Crystal & Symmetry & Theory & Result & observed \\
\hline
ZB InAs & - & HSEsol & elastic stiffness constant C$_{33}$ 91.0 GPa; elastic stiffness constant C$_{44}$ 41.0 GPa; elastic stiffness constant C$_{66}$ 41.0 GPa & C44 = 39.59 GPa \\
LaB$_{6}$ & Pm$\bar{3}$m & rev-vdW-DF2 & elastic stiffness constant C$_{33}$ 477 GPa; elastic stiffness constant C$_{44}$ 91.2 GPa; elastic stiffness constant C$_{66}$ 91.2 GPa & C44 = 84 GPa (single crystal, 200 K, ultrasonic) \\
xenotime-type LuPO$_{4}$ & - & GGA-PBE & elastic stiffness constant C$_{33}$ 360 GPa; elastic stiffness constant C$_{44}$ 76.4 GPa; elastic stiffness constant C$_{66}$ 23.0 GPa & C33 = 382 GPa (Brillouin scattering), C44 = 84.6 GPa (Brillouin scattering), C66 = 21.7 GPa (Brillouin scattering) \\
TaSiP & P4/nmm & GGA-PBEsol & elastic stiffness constant C$_{33}$ 432.8 GPa; elastic stiffness constant C$_{44}$ 79.85 GPa; unscreened plasma energy averaged over polarisation directions 2.672 eV; bare in-plane plasma frequency ω$_{p}$,ab 2.575 eV; ω$_{p}$ ∥ c 2.857 eV; direction-averaged ρλ 33.04 10⁻¹⁶ Ω m² & - \\